Computed values

According to r²SCAN, Sc3MgZn8 (R3m) has a modulus of rigidity of 51.9 GPa, an E of 130 GPa, a Poisson's ratio ν of 0.25, a mass density of 5.75 g cm⁻³, a modulus of hydrostatic compression of 87.4 GPa and an AU of 0.18. At the r²SCAN level, Pd2AgAu (R3m) shows a calculated Eg^SOC of 0.00 eV. Measurements on Ni3V2O8 (Kagome staircase, Cmce) find a band gap of 2.29 eV (single crystal, 300 K, optical absorption). According to evGW0@r2SCAN, Ni3V2O8 (P-1) has a calculated electronic band gap of 2.88 eV. At the r²SCAN level, NaZnP (P4/nmm) shows an average lattice thermal conductivity at 300 K of 3.009 W/mK, a lattice contribution to the thermal conductivity normal to the c axis at 300 K of 3.465 W/mK, a phonon thermal conductivity along the c-axis at 300 K of 2.097 W/mK and an isotropic average of the lattice thermal conductivity tensor at 300 K in the absence of isotopic disorder of 3.038 W/mK. According to r2SCAN+U, BaSrFe4O8 (P-31m) (T/K = 300) has a frequency ω at which the normalized cumulative κL reaches 50% of 70 1/cm and a frequency ω at which the normalized cumulative κL reaches 90% of 267 1/cm. At the r2SCAN+rVV10 level, K3Ag3Sb2 (R-3m) shows a calculated electronic band gap of 1.35 eV. According to r²SCAN, CoRu3 (P63/mmc) has a d ln M/d ln V of 5.22 and a modulus of hydrostatic compression of 285 GPa. According to GGA-PBEsol, NaCl-type PuBi has a net magnetic moment μ of 2.52 μ_B/atom. According to r²SCAN, Li4PdSnO6 (C2) has an average QTAIM atomic volume of Li of 3.0 Å3, an average QTAIM atomic volume of Pd of 10.7 Å3, an average QTAIM atomic volume of Sn of 9.7 Å3 and an average QTAIM atomic volume of O of 13.6 Å3. According to r²SCAN, ScRu4Ga3 (Pmmm) has a Ga 4p PDOS per atom integrated over occupied states of 2.1 and an EF-referenced center of mass of the occupied Ga 4p partial DOS of -3.57 eV. According to rVV10, KGaSSe (C2/m) has a softest optical mode frequency at q = 0 (negative if unstable) of -55.86 1/cm. According to r²SCAN, Rb2IrF6 (P-3m1) has an average Rb Bader charge of 0.93 e, an average Ir Bader charge of 2.14 e and an average F Bader charge of -0.67 e. According to r2SCAN+U shifted to the HSE06 gap, K3Mg2CoF9 (P-3m1) has a refractive index at 589 nm (E ⊥ c) of 1.45 and an index of refraction along c at a wavelength of 589 nm of 1.44. At the r2SCAN+rVV10 with HSE06 band edges level, Fm-3m Ir(111) on R-3c InBO3(10-11) (remark: this method failed a lab check: a barrier's change between two metals on one substrate) shows an n-type barrier height of 1.57 eV and a p-type barrier height of 3.18 eV. At the r²SCAN level, Sc4AgS2 (Cmcm) shows an absorptive part of the interband relative permittivity at 0.5 eV of 49, an absorptive part of the interband relative permittivity at 0.75 eV of 35, an absorptive part of the interband relative permittivity at 1 eV of 31, an absorptive part of the interband relative permittivity at 1.25 eV of 20, an absorptive part of the interband relative permittivity at 1.5 eV of 17 and an absorptive part of the interband relative permittivity at 2 eV of 11. At the PET-OMAD-S (machine-learned potential) level, NaGaCl3Br (Cm) (uniaxial strain ∥ [010]: -3.6%) shows an average volume per atom of 29.4 Å^3/atom.